First-principles data

Task: estimate the r²SCAN result for InAsO3 (space group R3m) (remark: signs depend on the cell's orientation).
Answer: SHG coefficient d$_{33}$ 6.24 pm/V, SHG coefficient d$_{22}$ 0.98 pm/V and SHG coefficient d$_{31}$ -0.51 pm/V

Q: What does HSE06 with spin–orbit coupling give for negative charge carriers (e⁻) in O$_{5}$PSb (space group C2/c, no. 15)?
A: The S at carrier concentration 1e+18 cm⁻³ and T = 300 K is -430 μV K⁻¹, the S at carrier concentration 1e+19 cm⁻³ and T = 300 K is -237 μV K⁻¹, the S at carrier concentration 1e+20 cm⁻³ and T = 300 K is -83 μV K⁻¹ and the S at carrier concentration 1e+21 cm⁻³ and T = 300 K is -21 μV K⁻¹.

Q: What does WC give for AsCuMn (space group P4/nmm, no. 129) (-3% isotropic strain within the (001) plane) (remark: not the ground state)?
A: The D(E) averaged from about 0.2 eV below to about 0.2 eV above E$_{F}$ is 0.667 states/eV per atom, the near-E$_{F}$ spin polarization is -16.89 % and the largest on-site spin moment is 2.315 μ_B.
In the lab, AsCuMn (tetragonal Cu2Sb type, P4/nmm) shows an ordered moment of 3.6 μB (film, for Mn, 300 K, neutron diffraction).

Q: What does HSE06 give for NaMnBi (space group P4/nmm)?
A: The ε$_{∞}$ is 10.1, the index of refraction is 3.19, the optical anisotropy Δn is 0.411, the reflectivity below the band gap is 0.273 and the α$_{el}$ is 13.9 Å³ per formula unit.

Task: estimate the r²SCAN result for AuMnNi (space group Cmcm, no. 63).
Answer: abs(m$_{spin}$) on Mn (SOC) 3.92 μ_B and abs(m$_{spin}$) on Ni (SOC) 0.62 μ_B

Q: What does r²SCAN give for PbPd$_{6}$Th (space group P4/mmm, no. 123)?
A: The calculated band gap E$_{g}$ is 0.00 eV.

Task: estimate the r2SCAN+rVV10 result for anti-Ruddlesden–Popper Bi$_{2}$Ca$_{4}$O.
Answer: electron effective mass 0.26 m₀

Q: What does r²SCAN give for O$_{7}$P$_{2}$Tl$_{4}$ (space group C2/c, no. 15)?
A: The convex hull distance ΔE$_{hull}$ is 0.0 meV per atom, the cohesive energy of the solid is 4.50 eV per atom, the D$_{calc}$ is 6.57 g/cc and the formation energy per atom including spin-orbit coupling is -1.755 eV per atom.
Measurements on O7P2Tl4 (monoclinic) find a density of 6.786 g/cm³ (293 K).